Simulation summary

GaAlO3 (space group R-3, rhombohedral) was studied in HSE06, where its calculated Eg^dir equals 6.177 eV. Experiment gives GaAlO3 (alloy, R-3c) a band gap of 6.45 eV (film, XPS energy-loss onset).